Q: What does vdW-DF3-opt2 give for ScLiSe2 (P-3m1)?
A: The volume is 20.2 Å³/atom.

Q: What does r2SCAN+rVV10 give for trigonal W2MnTe4Se2 (P3m1) (remark: not the ground state)?
A: The volume is 24.9 Å³/atom.

Task: estimate the DFT-HSE06 result for Sc2MoGa3 (R-3m).
Answer: volume 17.6 Å³/atom

Task: estimate the DFT-r2SCAN result for NaCd2AlS4 (I-42m).
Answer: volume 24.0 Å³/atom

Task: estimate the DFT-r2SCAN result for monoclinic LiAg5F6 (C2/m).
Answer: volume 13.3 Å³/atom

Q: What does DFT-r2SCAN give for Cu3Ga7Se12 (Cm)?
A: The volume is 23.5 Å³/atom.

Q: What does DFT-r2SCAN give for tetragonal Pb4CdTe5 (I4/mmm) (-2% (001) biaxial strain)?
A: The volume is 32.4 Å³/atom.

Q: What does DFT-PBEsol give for rhombohedral Pb2GeSn (R-3m)?
A: The volume is 34.8 Å³/atom.

Q: What does DFT (LDA) give for tetragonal K2CdSnS4 (I-4)?
A: The volume is 26.4 Å³/atom.

Q: What does r2SCAN+rVV10 give for CsHoS2 (R-3m)?
A: The volume is 28.2 Å³/atom.

Task: estimate the r2SCAN0 result for rhombohedral Sr3Cr2O8 (R-3m).
Answer: volume 13.6 Å³/atom
Experiment gives it a volume of 13.89 Å³/atom (diffraction).

Task: estimate the DFT-HSE06 result for cubic perovskite CaSnO3.
Answer: volume 12.9 Å³/atom
In the lab, CaSnO3 (Pm-3m) shows a volume of 10.97 Å³/atom (diffraction).

Task: estimate the LAK result for rhombohedral CsSnF3 (R3c).
Answer: volume 22.6 Å³/atom
As measured, CsSnF3 (P21/c) has a volume of 22.72 Å³/atom (296 K, diffraction).

Task: estimate the r2SCAN+rVV10 result for triclinic ReHCl6 (P-1).
Answer: volume 22.4 Å³/atom

Q: What does DFT-r2SCAN give for tetragonal Zr4PdZn (I422)?
A: The volume is 20.1 Å³/atom.

Task: estimate the SOGGA11 result for Pt2CoPdNi4Si4 (Amm2) (-0.5% biaxial strain in the (001) plane).
Answer: volume 12.8 Å³/atom

Q: What does r2SCAN+rVV10 give for orthorhombic HfGeTe3 (Pnma)?
A: The volume is 31.6 Å³/atom.

Task: estimate the r2SCAN+rVV10 result for triclinic Cu2Mo2S5 (P-1).
Answer: volume 17.1 Å³/atom

Q: What does PET-OMAD-S (machine-learned potential) give for monoclinic Ta2Mo5 (C2/m)?
A: The volume is 15.9 Å³/atom.

Task: estimate the DFT-PBEsol result for tetragonal NaIn3As2S2 (P-4m2).
Answer: volume 27.4 Å³/atom

Task: estimate the r2SCAN+rVV10 result for orthorhombic ScAuTe3 (Cmc21).
Answer: volume 27.7 Å³/atom

Q: What does DFT-r2SCAN give for tetragonal Rh2AuGe (P4/mmm)?
A: The volume is 14.8 Å³/atom.

Task: estimate the DFT-r2SCAN result for tetragonal Sc3TaRh4 (P4/mmm).
Answer: volume 16.4 Å³/atom

Task: estimate the r2SCAN+D3(BJ)-ATM result for orthorhombic Mg2WO5 (Cmcm).
Answer: volume 11.9 Å³/atom